- Rb2Li2SiO4 (space group P-1), F on O's site, site 2i at 0.23 0.21 0.9: r2SCAN with HSE06 band edges N_unpaired (q = +1) 0.00, N_unpaired (q = 0) 1, N_unpaired (q = -1) 0.00
- AcMg2Ag (space group Cmcm): r²SCAN plasma frequency 3.66 eV, root mean square (RMS) electron velocity on the Fermi surface 4.91 ×10⁵ m/s, ρ·λ 19.5 ×10⁻¹⁶ Ω m², ωp,min 3.21 eV, ωp,max 4.34 eV, resistivity–mean free path product along the best axis 14.6 ×10⁻¹⁶ Ω m²
- Bi4 Ge1 Se7 (space group P-3m1): r2SCAN+rVV10 Pugh's ductility index (B/G) 1.60, longitudinal elastic wave velocity (vl) 3.02 km/s, transverse wave speed cT 1.76 km/s, mean acoustic wave velocity 1.96 km/s, Debye temperature (ΘD) 192 K, theoretical minimum κL 0.40 W/m·K
- Ca1 Cl5 K1 Mn1 (space group C2/c): HSE06 maximum absolute local magnetic moment on Mn (atomic-sphere integration) 4.35 μB
- Cs3 La1 Nb2 O8 (space group P-3m1): r²SCAN hole effective mass in the ab plane 7.2 m0, hole mass parallel to the c-axis 4.0 m0
- BeGeN2 (space group Pna21), Ge on Be's site, in equilibrium with the phases into which the crystal would decompose: r2SCAN with HSE06 band edges (remark: further charges may be stable) defect formation energy at the valence band maximum (q = +2) -2.10 eV, defect formation energy at the valence band maximum (q = +1) 1.75 eV, defect formation energy at the valence band maximum (q = 0) 5.47 eV
- Ca12Bi4N3S (space group Im-3m): r2SCAN+rVV10 Fermi-level DOS including spin-orbit effects 0.15 per eV per atom
- wurtzite InSb, +1.2% uniaxial strain along [0001]: PBEsol mean atomic volume 34.9 A^3/atom; vs lab value: unstrained InSb (F-43m): volume = 33.98 Å³/atom (diffraction)
- Ir7Cd (space group Fm-3m): HSE06 formation enthalpy 0.11 eV atom⁻¹
- LaScGe3 (space group P63/mmc): r²SCAN unscreened intraband plasma energy 3.40 eV, smallest principal value of unscreened ħω_p 3.18 eV, position of the lowest plasmon resonance 15.23 eV, solar absorptance αs (opaque) 48 %, light transmittance τv of a 10 nm layer 26 %, hyperbolic bandwidth 0.00 eV
- F4 Mo1 O2 Rb2 (space group Cmc21): r2SCAN shifted to the HSE06 gap RI at 589 nm (along a) 1.80, refractive index at 589 nm for light polarized along b 1.59, refractive index for 589 nm light polarised parallel to the c-axis 1.69
- Be1 Co3 Ta2 (space group R-3m): r2SCAN+rVV10 theoretical band gap 0.00 eV
- Sr2CdSeO6 (space group Fm-3m): r²SCAN CBM effective mass 0.24 m0
- La5MgS8 (space group I-4): r²SCAN Vzz(Mg) 2.15 ×10²¹ V/m², (Vxx − Vyy)/Vzz at the Mg site 0.00, absolute value of the nuclear quadrupole coupling constant of magnesium 10.3 MHz, highest nuclear quadrupole resonance frequency of magnesium 3.10 MHz
- Ca2 In1 Ir2 (space group C2/c): r²SCAN unscreened intraband plasma energy 2.67 eV, smallest principal value of unscreened ħω_p 2.15 eV, position of the lowest plasmon resonance 11.45 eV, solar absorptance αs (opaque) 51 %, light transmittance τv of a 10 nm layer 28 %, hyperbolic bandwidth 0.00 eV
- hexagonal La2O3, substitutional Mo on the La site (Mo_La): r2SCAN with HSE06 band edges ZPL energy for electron capture by the +3 charge state 2.74 eV, relaxation energy E_rel (electron capture, initial charge +3) 1.08 eV, average vibrational quantum for electron capture by a centre of charge +3 74 meV, Huang–Rhys factor S (lower bound, electron capture, q = +3) 14.6, classical barrier height Eb for radiationless electron capture at defect charge +3 0.64 eV, luminescence peak if a centre of charge +3 captures an electron radiatively 1.66 eV
- Y3Co3Si7 (space group Amm2): r²SCAN plasma frequency 3.43 eV, root mean square (RMS) electron velocity on the Fermi surface 4.07 ×10⁵ m/s, ρ·λ 18.0 ×10⁻¹⁶ Ω m², ωp,min 2.04 eV, ωp,max 4.05 eV, resistivity–mean free path product along the best axis 13.2 ×10⁻¹⁶ Ω m²
- Ag3Zn7Ga (space group P3m1): r²SCAN electron occupation of the 4p subshell per gallium atom 3.4, occupied Ga 4p band centre relative to EF -3.95 eV
- As5 Co5 Ta4 (space group I-4): r2SCAN + SOC (remark: The undoped crystal's own electrons and holes change the coefficient by 10 μV/K or more up to 10¹⁹ per cm³ at 900 K, and the second set's often at heavier doping and lower temperature too. Those values, of which some even have their sign reversed, hang on the gap, and on giving electrons and holes the same relaxation time. r2SCAN usually makes a gap too narrow. HSE06 gives these bands a gap of 1.81 eV; The holes are so heavy that they may hop rather than move in bands, which the calculation assumes) Seebeck coefficient α at 900 K without doping -662 μV/K
- Au1 Mg1 Ni4 (space group F-43m): r²SCAN dNN(Ni–Ni) 2.38 angstrom, dNN(Mg–Ni) 2.79 angstrom, dNN(Ni–Au) 2.79 angstrom
- La1 O4 U1 (space group R-3m): r2SCAN+U dNN(U–O) 2.13 angstrom, dNN(La–O) 2.48 angstrom
- Br9 Rb1 Ti2 (space group P2/c), Br monovacancy (V_Br), site 4g at 0.29 0.4 0.45: r2SCAN+rVV10 with HSE06 band edges (remark: further charges may be stable) zero-phonon line for hole capture in charge state 0 1.67 eV, relaxation energy for hole capture in charge state 0 0.49 eV, ⟨ħω⟩ (h⁺ capture, initial q = 0) 32 meV, Huang–Rhys factor S (lower bound, hole capture, q = 0) 15.3, classical hole capture barrier (q = 0) 0.71 eV, Eem (radiative h⁺ capture, initial charge 0) 1.18 eV
- Am1 Cs1 O8 S2 (space group P-3): r²SCAN Vzz(Cs) 5.96 ×10²¹ V/m², (Vxx − Vyy)/Vzz at the Cs site 0.00, absolute value of the nuclear quadrupole coupling constant of cesium 0.495 MHz, highest nuclear quadrupole resonance frequency of cesium 0.106 MHz, Vzz(S) -2.87 ×10²¹ V/m², (Vxx − Vyy)/Vzz at the S site 0.00
- Ga1 La1 N1 Pt1 (space group P4/nmm): PBEsol mean atomic volume 17.2 A^3/atom
- Ag2Pd(SO4)2 (space group P-1), (010) surface, ending in O over AgSO: r²SCAN theoretical surface electronic gap 1.73 eV
- Mo2 Ti1 (space group Cmcm): HSE06 minimum optical phonon frequency ω_min at the Γ point (imaginary modes negative) 164.3 cm⁻¹
- C2H14F4O5SZr (space group P-1): r2SCAN+rVV10 shifted to the HSE06 gap 589 nm refractive index for polarization 16° off the c-axis 1.52, refractive index at 589 nm nearly normal to the bc plane 1.56, n (λ = 589 nm, E at 23° to b) 1.60
- Rb5Gd2Sc3O10 (space group Cmcm): r2SCAN+U ΔSCF, scaled to measurement estimated position of the lowest-energy 4f–5d absorption of trivalent cerium 2.04 eV
- BaSb2B2O7 (space group R32): MACE-MPA-0+D3(BJ) (machine-learned potential) C44 24.98 GPa, Poisson's ratio (Voigt–Reuss–Hill average) 0.327, longitudinal acoustic velocity (polycrystalline average) 4.853 km/s, aggregate shear-wave velocity VS 2.462 km/s, elastic Debye temperature θD 341.6 K
- Pt3 S8 Sn1 (space group P2/m), two-dimensional crystal, 3 layers: HSE12s surface electron affinity 4.59 eV
- B2 Ba1 Mn1 O5 (space group P21/c): r²SCAN B0 77 GPa
- Al1 In2 Mg5 (space group I4/mmm): r²SCAN hyperbolic bandwidth 0.00 eV, average interband dielectric loss factor ε″ over the 800–2500 nm band 55